DFT results

* 2H-VSe₂ (P6₃/mmc, No. 194): r2SCAN+rVV10 barrier to sliding 1.48 meV/Å², barrier to sliding, at the harder gap if there are two 1.48 meV/Å²
* β-GaN, point defect O_N: r2SCAN with HSE06 band edges (remark: further charges may be stable) transition level above valence band (+1/0) 2.98 eV, transition level below conduction band (+1/0) 0.02 eV; vs measured: GaN (P63mc): defect level below the conduction band = 33.5 meV (single crystal, for O, donor, N site, photoluminescence two-electron transitions); GaN (wurtzite, P63mc): defect level below the conduction band = 0.03 eV (for O, donor, on N site)
* monoclinic CuAgGeSe₃ (Cc, No. 9), point defect Seᵢ, Δμ at the growth limit of lowest defect ΔHf: r2SCAN with HSE06 band edges (remark: further charges may be stable) formation energy with Fermi level at valence band top (charge 0) 2.09 eV
* ZrVSi (P4/nmm): PBEsol formation energy -0.81 eV per atom
* tetragonal BiSn₄In₁₅ (P4/mmm, No. 123): r2SCAN volume 26.9 Å³ per atom
* orthorhombic GaIn₃P₂Sb₂ (Amm2, No. 38): MACE-MPA-0 (machine-learned potential) shear modulus (Hill average) 21.21 GPa, Young's modulus (Hill average) 55.77 GPa, Poisson's ratio (Hill average) 0.315, Vickers hardness (empirical estimate) 3.203 GPa, longitudinal speed of sound in a polycrystal 3.949 km/s, transverse speed of sound in a polycrystal 2.053 km/s
* trigonal Sn₂₃Co₆Y₇ (P3̄m1, No. 164): r2SCAN field gradient Vzz (Co) 1.86 ×10²¹ V/m², field gradient's asymmetry (Co) 0.96, quadrupole coupling size (Co) 18.9 MHz, highest NQR line (Co) 3.65 MHz
* tetragonal Cu₄SrSbP₂ (P4/mmm, No. 123): r2SCAN interband ε2 (3 eV) 6.2, interband ε2 (5 eV) 8.5
* cubic Bi₄Ag₃Y₃ (I4̄3d, No. 220): r2SCAN+rVV10 shifted to the HSE06 gap refractive index at long wavelengths 5.00, electronic permittivity 25.0, refractive index at 589 nm 4.46, onset of direct absorption at 1 per μm 1.10 eV, computed onset above band gap 0.24 eV, onset of direct absorption at 10 per μm 1.29 eV
* tetragonal PdCo₂Sc₃ (P4/mmm, No. 123): TASK density of states within about 0.4 eV of the Fermi level 0.353 states/eV per atom, spin polarisation near the Fermi level 37.74 %, largest spin moment on one atom 1.360 μB
* 6H-SiC(0001) with an Ag₃Sn overlayer: r2SCAN interface energy 1.68 J/m²
* tetragonal Ag₂Mg₆Y (P4/mmm, No. 123): r2SCAN plasma frequency 6.17 eV, rms Fermi velocity 8.56 ×10⁵ m/s, resistivity times mean free path 11.5 ×10⁻¹⁶ Ω m², lowest plasma frequency 5.43 eV, highest plasma frequency 6.50 eV, resistivity times mean free path along best axis 10.5 ×10⁻¹⁶ Ω m²
* Ba2HfTaO6 (Fm-3m): r2SCAN volume 14.1 Å³ per atom
* hexagonal Al₃Sr₂Ge (P6̄m2, No. 187): r2SCAN shear modulus 32.2 GPa, Young's modulus 78.3 GPa, Poisson ratio 0.22, density 3.38 g/cm³, hydrostatic bulk modulus 44.3 GPa, universal anisotropy index 0.21
* hexagonal GaNb₂B (P6₃/mmc, No. 194): r2SCAN plasma frequency 3.53 eV, rms Fermi velocity 5.53 ×10⁵ m/s, resistivity times mean free path 23.3 ×10⁻¹⁶ Ω m², lowest plasma frequency 3.28 eV, highest plasma frequency 3.99 eV, resistivity times mean free path along best axis 18.4 ×10⁻¹⁶ Ω m²
* monoclinic C₁₀H₁₈CdO₉ (C2/c, No. 15): r2SCAN+rVV10 distance to the next valence band 0.00 eV
* bixbyite In₂O₃, diffusion of In-site Ge via In vacancies, charge state -2: HSE06 migration barrier (in all three dimensions) 2.19 eV, top of the highest hop in which the guest moves 2.12 eV
* tetragonal CdHgTe₂ (P4̄m2, No. 115): r2SCAN+rVV10 electrons per atom (filled shells, Te 5p) 5.0, band centre from the valence band top (filled shells, Te 5p) -2.22 eV
* hexagonal Cu₃Pd₃Cr (P6₃/m, No. 176): r2SCAN (remark: not the ground state) computed band gap 0.00 eV
* hexagonal AlGaSe₂ (P6̄m2, No. 187): HSE06+D3 volume 25.2 Å³ per atom
* trigonal ZnMgO₂ (P3m1, No. 156), point defect V_O, 1a position with (x, y, z) = (0, 0, 0.61): HSE06 (remark: further charges may be stable) transition level above valence band (+2/0) 1.94 eV, transition level below conduction band (+2/0) 1.59 eV
* B-Nb₂O₅ (C2/c, No. 15): r2SCAN volume 12.1 Å³ per atom; vs measured: volume = 11.91 Å³/atom (diffraction)
* hexagonal Zn₂Ag₅Mg₂ (P6̄m2, No. 187): r2SCAN states at the Fermi level per eV per atom of its element (Ag 4d) 0.031, states at the Fermi level per eV per atom of its element (Zn 3d) 0.004
* amorphous As24Ge19Sb11Se46: r2SCAN+rVV10 (remark: a learned potential made the glass) density 4.731 g/cm³, Young's modulus 22.804 GPa, mean coordination 2.743, mean bond length 2.482 Å, formation energy -0.100 eV/atom